Crystal & Space group & expt. & Theory & Cell volume per atom [Å³ per atom] \\
\hline
rock-salt ScSe & Fm$\bar{3}$m, cubic & volume = 20.09 Å³/atom (diffraction) & r²SCAN & 20.4 \\